Computed values

Task: estimate the r2SCAN meta-GGA result for BeZnGe2As4 in I-4 (uniaxially strained by +1% along [110]) (remark: without LO-TO splitting).
Answer: maximum zone-center phonon frequency (no LO-TO splitting) 502 cm⁻¹

Q: What does DFT (PBEsol) give for Ti2CdBr4 in C2/m?
A: The GH is 10.17 GPa, the Hill-averaged Young's modulus is 25.30 GPa, the Hill-averaged Poisson ratio is 0.244, the speed of sound (longitudinal, polycrystalline) is 2.567 km s⁻¹, the isotropic aggregate VS is 1.494 km s⁻¹ and the elastic Debye temperature θD is 163.5 K.

Q: What does r2SCAN meta-GGA give for tungsten carbide on a 4H-SiC(000-1) substrate?
A: The interfacial energy per unit area (γ_int) is 3.00 J m-2.

Q: What does r2SCAN with HSE06 band edges give for a native Cu interstitial in CaCuN in P4_2/mmc?
A: The (0/1+) defect level above the top of the valence band is 1.37 eV and the (0/1+) defect level below the bottom of the conduction band is 0.01 eV.

Q: What does r2SCAN+rVV10 with HSE06 band edges give for barium(110)/X2 oxyorthosilicate-type yttrium orthosilicate (001)?
A: The n-type barrier height is 1.75 eV.

Q: What does r2SCAN meta-GGA give for Zr5FeRh2 in Pbam?
A: The Re εr at 633 nm wavelength is 3.5 and the imaginary part of the dielectric function at 633 nm is 26.

Task: estimate the r2SCAN meta-GGA result for KTaS5 in P2_1/c.
Answer: volume per atom 23.9 Å^3/atom
Measurements on it find a volume of 23.05 Å³/atom (diffraction).

Q: What does r2SCAN meta-GGA give for Sr4InAl in P-1?
A: The formation energy from the elements is -0.26 eV atom⁻¹.

Q: What does r2SCAN meta-GGA give for YPu5P6 in C2/m?
A: The Pu spin moment magnitude (with SOC) is 4.43 μ_B and the net spin magnetisation including spin-orbit coupling is 23.89 μB per formula unit.

Q: What does r2SCAN meta-GGA give for LaNiCu11 in C2/m?
A: The L* value is 83, the a* (CIELAB colour) is 0.00, the yellowness (b*) is 8 and the CIELAB chroma is 8.

Task: estimate the r2SCAN meta-GGA result for YAg5Ga7 in Imm2.
Answer: reflectivity at 450 nm 67 %, reflectivity at 550 nm 68 %, reflectivity at 633 nm 70 % and reflectivity at 650 nm 71 %

Q: What does r2SCAN with spin–orbit coupling give for CsCuS3 in C2/c?
A: The r2SCAN band gap with spin-orbit coupling is 1.11 eV.